Calculated properties

Formula	Symmetry	Theory	B_0 [GPa]	experiment
BiRhTeO6	P-31c	DFT (r2SCAN)	154	-
Cs2RhI5	P4/mmm	SevenNet-0 (machine-learned potential)	6	-
BaCu2Se4	I4_1/a	MACE-MPA-0 (machine-learned potential)	39	-
Sr3Pd2Zn4	C2/m	DFT (r2SCAN)	43	-
diopside (calcium magnesium disilicate)	-	rVV10	111	bulk modulus 113 GPa (clinopyroxene, elasticity measurement)
RbMgScTe3	P2_1/m	r2SCAN+rVV10	21	-
Cs2PdBi2	Cmcm	r2SCAN+rVV10	17	-
Au4Cu	I4/mmm	DFT (PBEsol)	174	-
GdSb12As11Te36	Cm	r2SCAN+rVV10	25	-
Ba2Zn2As3	C2/m	DFT (r2SCAN)	48	-
MgGeBi2	I-42d	PET-OMat-S (machine-learned potential)	34	-
La4GaC	Cmc2_1	DFT (r2SCAN)	39	-
V3Co2Pd2Cu	P4/mmm	DFT (PBEsol)	224	-
Ca2InTaO6	C2/m	DFT (r2SCAN)	168	-
Sr3FeGe2O9	P-3m1	r2SCAN+U	152	-
Sr3Ca3PbS8	R-3m	DFT (PBEsol)	48	-
Ti8Sb	I4/mmm	DFT (r2SCAN)	117	-
TaCo5	Cmmm	DFT (r2SCAN)	228	-
LaSc3N4	P4/mmm	DFT (PBEsol)	159	-
C16H20B2N2	P-1	r2SCAN+D4	10	-
Ta3Mo2Bi2	I4/mmm	DFT (r2SCAN)	76	-
Ag2Au3Sb	Cmmm	DFT (r2SCAN)	110	-
Ca6N3HBr2	P-3m1	DFT (r2SCAN)	58	-
CaGaN	P4/nmm	DFT (r2SCAN)	84	-